{"compound": "gallium sesquitelluride (Ga2Te3)", "space_group": "Cc", "system": "Si atom occupying a Ga lattice site (Si_Ga), on the 4a site, fractional coordinates 0.03, 0.25, 0.5", "method": "r2SCAN+rVV10 with HSE06 band edges", "remark": "further charges may be stable", "(−/+) transition level above the valence band [eV]": 0.98, "(−/+) transition level below the conduction band [eV]": 0.36}
{"compound": "barium metaantimonate (BaSb2O6)", "space_group": "P-31m", "system": "interstitial O (O_i)", "method": "DD-RSH-CAM", "(0/+) donor level above the valence band [eV]": 3.10, "(0/+) donor level below the conduction band [eV]": 3.70, "(2−/0) transition level above the valence band [eV]": 5.56, "(2−/0) transition level below the conduction band [eV]": 1.24}
{"compound": "IrTe2 in contact with AlN (0001)", "method": "r2SCAN with HSE06 band edges", "remark": "this method failed its lab check", "n-SBH [eV]": 1.69, "p-SBH [eV]": 3.92}
{"compound": "gallium bismuth selenide (GaBiSe)", "space_group": "P2_1/m", "system": "cell parameters taken from AlBiSe", "method": "r2SCAN+D3(BJ)", "remark": "without LO-TO splitting", "highest optical phonon frequency at Γ [cm-1]": 257}
{"compound": "C12H16Cl4N2Pd", "space_group": "C2/m", "method": "r2SCAN+rVV10", "electron m* at 6° relative to the c axis [m₀]": 4.8, "me* along b [m₀]": 6.0}
{"compound": "Hf2PbC", "space_group": "P63/mmc", "method": "r²SCAN", "electric field gradient (EFG) Vzz at hafnium nuclei [×10²¹ V/m²]": 10.8, "EFG asymmetry (Hf)": 0.00, "absolute value of the nuclear quadrupole coupling constant of hafnium [MHz]": 879, "max. NQR freq. (Hf) [MHz]": 188, "electric field gradient (EFG) Vzz at lead nuclei [×10²¹ V/m²]": -60.7, "EFG asymmetry (Pb)": 0.00}
{"compound": "zinc-blende cobalt mononitride", "method": "r²SCAN", "net spin moment [μB per atom]": 0.00}
{"compound": "Ga4SnSb2Se", "space_group": "I-4", "system": "temperature: 600, bands: hse06, doping: 19", "method": "Boltzmann transport at a constant relaxation time (r2SCAN's bands fitted to HSE06's, with spin-orbit coupling)", "n-type Seebeck coefficient S (10¹⁹ cm⁻³, 600 K, CRTA) [μV K⁻¹]": -228, "electron conductivity effective mass at 600 K and a carrier concentration of 10¹⁹ cm⁻³ [m₀]": 0.16, "Nv*K* (n-type, 10¹⁹ cm⁻³, 600 K)": 2.4, "peak thermoelectric power factor (PF) for electrons at 600 K with a constant relaxation time of 10 fs [μW/(cm K²)]": 12.4, "doping-optimised n-type power factor along the most favourable axis at 600 K for a 10 fs scattering time [μW/(cm K²)]": 13.6, "n-type power factor anisotropy at 600 K (best-axis peak over worst-axis value at the same doping)": 1.4}
{"compound": "ordered Sr0.5Ca0.5ZnBi2", "space_group": "I4mm", "method": "r2SCAN+rVV10", "unscreened Drude plasma energy [eV]": 4.20, "minimum Drude plasma frequency over polarization directions [eV]": 0.87, "lowest plasmon energy [eV]": 12.26, "αs (opaque sample) [%]": 47, "T_lum (film thickness 10 nm) [%]": 26, "width of the hyperbolic region [eV]": 1.07}
{"compound": "B2 rubidium fluoride", "method": "r²SCAN", "remark": "without LO-TO splitting", "highest optical phonon frequency at Γ [cm-1]": 131, "experimental value": "RbF (Fm-3m): highest zone-centre phonon = 156 cm⁻¹ (far-infrared reflection)"}
{"compound": "cesium rubidium manganese chloride (Cs2RbMnCl6)", "space_group": "I4/mmm", "method": "r2SCAN+SOC", "magnetocrystalline anisotropy constant [MJ/m³]": 0.21, "E_MAE [meV per magnetic atom]": 0.42, "net spin magnetization [T]": 0.15}
{"compound": "Y6N5F", "space_group": "C2/m", "method": "phonons alone in r2SCAN, at 300 K", "electron MFP at 300 K (r²SCAN, incl. SOC correction if any) [nm]": 10.5, "resistivity due to electron-phonon scattering at 300 K [μΩ·cm]": 18.44}
{"compound": "C14 LaOs2", "method": "BEEF-vdW", "net spin moment [μB per atom]": 0.00}
{"compound": "Cm3AsS2", "space_group": "Immm", "method": "HSE06", "calculated band-gap energy [eV]": 0.00}
{"compound": "Y2PtZn3 intermetallic", "space_group": "Pmm2", "system": "Cd atom occupying a Zn lattice site (Cd_Zn) (next to 2 Pt and 1 Zn), substitution level 1/24", "method": "HSE06", "electronic DOS in a window of about ±0.4 eV centered on the Fermi energy [states/eV per atom]": 0.516}
{"compound": "zinc indium sulfide (Zn3In2S6)", "space_group": "P3m1", "method": "r2SCAN+rVV10 and r2SCAN", "average energy of the polar longitudinal-optic modes [meV]": 33}
{"compound": "WAlGe", "space_group": "I4mm", "method": "r²SCAN", "N(EF) including spin-orbit coupling [per eV per atom]": 0.42}
{"compound": "aluminum boron magnesium oxide glass (B/(Al+B+Mg) = 0.32, Mg/(Al+B+Mg) = 0.06)", "method": "r2SCAN+rVV10", "remark": "a learned potential made the glass", "vibrational specific heat (harmonic, T = 100 K) [J/(g K)]": 0.252, "vibrational specific heat (harmonic, T = 150 K) [J/(g K)]": 0.427, "vibrational specific heat (harmonic, T = 200 K) [J/(g K)]": 0.582, "vibrational specific heat (harmonic, T = 250 K) [J/(g K)]": 0.712, "vibrational specific heat (harmonic, T = 300 K) [J/(g K)]": 0.819, "vibrational specific heat (harmonic, T = 400 K) [J/(g K)]": 0.976}
{"compound": "cobalt titanium tantalum oxide (CoTiTa2O8)", "space_group": "Immm", "method": "r2SCAN+U", "net spin moment [μB per atom]": 0.00}
{"compound": "ordered W0.5Mo0.5SeS", "space_group": "P-6m2", "method": "rev-vdW-DF2", "signed distance to the hull of all other phases (positive above) [meV/atom]": 42}
{"compound": "ZrGa2 intermetallic", "space_group": "Cmmm", "system": "(001) facet, outermost layer a half layer of Ga, subsurface Zr2Ga", "method": "r²SCAN", "direction-averaged surface stress (tensile positive) [N/m]": 1.3}
{"compound": "nickel platinum fluoride (NiPtF6)", "space_group": "Fm-3m", "method": "r2SCAN+U", "hull distance [meV/atom]": 91, "density [g/cc]": 5.06, "formation energy with SOC [eV per atom]": -1.788, "experimental value": "NiPtF6 (LiSbF6 type, R-3): density = 6.35 g/cm³ (powder)"}
{"compound": "Y4P2Cl3", "space_group": "P-3m1", "method": "vdW-DF-cx", "mean atomic volume [A^3/atom]": 23.3}
{"compound": "Ag7Cu intermetallic", "space_group": "C2/m", "method": "PET-OMAD-S (machine-learned potential)", "remark": "without LO-TO splitting", "highest optical phonon frequency at Γ [cm-1]": 190}